Simulation summary

GGA-PBEsol predicts that Pd₂Ti₃ (P4/mmm) has a modulus of elasticity in shear of 56 GPa and an elastic modulus of 150 GPa. r²SCAN gives PtCeBa₂O₆ (Fm3̄m) a Fröhlich coupling constant α for holes of 2.89, a binding energy of the hole polaron of 143 meV and a mean longitudinal optical phonon energy of 48 meV. PBEsol+SOC predicts that CoFeCrSi (F4̄3m) has a magnetization M of 0.75 μ_B/atom. In the lab, CoFeCrSi (alloy, Fm-3m) shows a saturation moment per atom of 0.705 μB (saturation magnetization). r²SCAN+U predicts that MoScBa₂O₆ (I4/mmm) has a B0 of 159 GPa. r²SCAN+rVV10 with HSE06 band edges gives monolayer HfS₂ stacked on monolayer MoTeSe (remark: this method failed a lab check: barrier for holes) a valence band discontinuity ΔEv (positive if higher in MoTeSe) of 1.06 eV. r²SCAN+rVV10 with HSE06 band edges gives a S vacancy defect in rock-salt strontium sulphide (Fm3̄m) (remark: further charges may be stable) a no. of unpaired e⁻ (charge +2) of 0.00, a no. of unpaired e⁻ (charge +1) of 1 and a no. of unpaired e⁻ (charge 0) of 0.00. r²SCAN+rVV10 gives BiMnBaF (P4/nmm) a single-axis rms displacement u_rms (Ba, 298 K) of 0.102 Å, a single-axis rms displacement u_rms (Mn, 298 K) of 0.110 Å, a single-axis rms displacement u_rms (Bi, 298 K) of 0.101 Å and a single-axis rms displacement u_rms (F, 298 K) of 0.116 Å. HSE gives URbO₃ (Pm3̄m) a ΔEf of -3.14 eV per atom. In the lab, URbO3 (Pm-3m) shows a formation enthalpy of -1521 kJ/mol, or -3.153 eV/atom (298.15 K, solution calorimetry). r²SCAN predicts that a dilute Cu impurity in CoMnP (Pnma) (remark: it replaces Co; with a chemical potential of -0.81 eV for the replaced atom) has a solution energy referenced to the solute's elemental chemical potential of 0.43 eV. HSE gives ThCs₂Br₂Cl₄ (C2/m) a calculated electronic band gap of 5.81 eV. r²SCAN predicts that CaMgInGa (F-43m) has an abs. cross section per particle volume (small sphere in water, 400–700 nm) of 24 μm²/μm³ and an abs. cross section per particle volume (small sphere in water, 700–1350 nm) of 2.0 μm²/μm³. r²SCAN gives InV3O9 (C2/c) a position of the strongest Raman peak of 1007 cm⁻¹, a Raman peak area percent (strongest line) of 30, a Raman efficiency (strongest line) of 330 ×10⁻⁹ per cm per sr, a spectrally integrated Raman efficiency (all bands) of 1100 ×10⁻⁹ per cm per sr and an average high-frequency dielectric constant ε∞ of 3.55. GGA-PBEsol gives V6GaRh (Pm-3) a density of electronic states g(E) within roughly 0.2 eV on either side of the Fermi level of 1.118 states/eV per atom. r²SCAN+rVV10 gives Fr2PtH2 (I4/mmm) an energy above the convex hull of 0.0 meV per atom, a theoretical density of 8.09 g/cm^3 and a SOC-corrected formation energy of -0.328 eV per atom. r²SCAN gives Sn₃ScLa₁₂ (P4/mmm) a D(EF) of 1.21 per eV per atom. r²SCAN+rVV10 predicts that C₃H₄N₄O₂ (P2₁/c) has an electron effective mass for density of states calculations of 9.7 mₑ, an effective conduction band density of states (300 K) of 7.6e+20 cm^-3, a gap to the next-higher conduction band of 0.00 eV, a mh* (DOS) of 21 mₑ, an effective valence band density of states (300 K) of 2.5e+21 cm^-3 and a valence-band separation Ev1 − Ev2 of 0.00 eV. r²SCAN predicts that HfTiCu (P4/nmm) has a volume per atom of 16.8 A^3/atom. r²SCAN gives Ni₂Co (C2/m) an average net Bader charge per Co atom of 0.15 e and an average net Bader charge per Ni atom of -0.08 e. HSE predicts that BiSc₂SbO₆ (R3) has a calculated direct gap Eg,dir of 4.479 eV. r²SCAN+rVV10 with HSE06 band edges predicts that WS₂ (0001) on top of InP (111)B has a valence band discontinuity ΔEv (positive if higher in WS₂) of 0.678 eV and a conduction band discontinuity ΔEc (positive if higher in WS₂) of 0.800 eV. r²SCAN predicts that SrSi₇N₁₀ (Pc) (remark: signs depend on the cell's orientation) has a piezoelectric coefficient d11 of -0.1 pC/N, a piezoelectric coefficient d12 of 1.6 pC/N, a piezoelectric coefficient d13 of 0.9 pC/N, a piezoelectric coefficient d15 of 2.6 pC/N, a piezoelectric coefficient d24 of 1.0 pC/N and a piezoelectric coefficient d26 of 0.5 pC/N. DD-RSH-CAM predicts that substitutional Al on the Mg site in ordered MgBr₀.₅Cl₁.₅ (R3̄m) (atomic position 9e: 0.5, 0, 0) (remark: further charges may be stable) has a charge-state transition level (+/-) referenced to the VBM of 6.00 eV and a charge-state transition level (+/-) under the CBM of 2.42 eV. r²SCAN gives Sc₃SbO₇ (Cmcm) an average atomic basin volume of scandium from Bader analysis of 8.7 Å³, an average atomic basin volume of antimony from Bader analysis of 8.6 Å³ and an average atomic basin volume of oxygen from Bader analysis of 13.0 Å³. r²SCAN predicts that TiNb2C3 (P-3m1) has a theoretical density of 6.85 g/cm^3, an energy above the convex hull of competing phases of 9 meV per atom, a cohesive energy of the solid of 7.49 eV per atom and a total DOS at the Fermi energy of 0.31 per eV per atom.